Calculated properties

At the GGA-PBEsol level, Al2O3 in #194 (at a pressure of 4 GPa) shows an atomic volume of 8.9 Å^3/atom. As measured, Al2O3 (R-3c) at ambient pressure has a volume of 8.47 Å³/atom (diffraction).
According to r²SCAN, Y3Se2S in Immm has an atomic volume of 23.0 Å^3/atom.